{"compound": "Ba3CuPtO6", "space_group": "C2/c", "method": "r2SCAN", "volume [Å³/atom]": 15.7}
{"compound": "ZrAgGa", "space_group": "P63/mmc", "method": "r2SCAN+rVV10", "volume [Å³/atom]": 18.1}
{"compound": "rock-salt zirconium monophosphide", "experiment": "volume = 18.30 Å³/atom (diffraction)", "method": "MS0", "volume [Å³/atom]": 18.5}
{"compound": "lead dioxide", "space_group": "Fm-3m", "system": "at 3 GPa", "experiment": "PbO2 (P42/mnm) at ambient pressure: volume = 13.88 Å³/atom (diffraction)", "method": "PET-OMAD-S (machine-learned potential)", "volume [Å³/atom]": 12.5}
{"compound": "calcium hydride bromide", "space_group": "Cmcm", "experiment": "CaHBr (P4/nmm): volume = 19.62 Å³/atom (diffraction)", "method": "r2SCAN+rVV10", "volume [Å³/atom]": 21.0}
{"compound": "Mg3Ir3Cu2B", "space_group": "P-62m", "method": "r2SCAN", "volume [Å³/atom]": 13.3}
{"compound": "Y5Pd2Pt", "space_group": "I4/mcm", "method": "r2SCAN", "volume [Å³/atom]": 24.5}
{"compound": "InGaAl2N3As", "space_group": "Pm", "method": "HSE06", "volume [Å³/atom]": 14.3}
{"compound": "GaHf3N2", "space_group": "P63/mmc", "method": "r2SCAN", "volume [Å³/atom]": 14.1}
{"compound": "AuSbTe3", "space_group": "P21/m", "method": "r2SCAN+rVV10", "volume [Å³/atom]": 27.9}
{"compound": "YFe2Ge2", "space_group": "I4/mmm", "method": "revTPSS", "volume [Å³/atom]": 15.7}
{"compound": "SrAg2Zn5", "space_group": "Immm", "method": "r2SCAN", "volume [Å³/atom]": 19.2}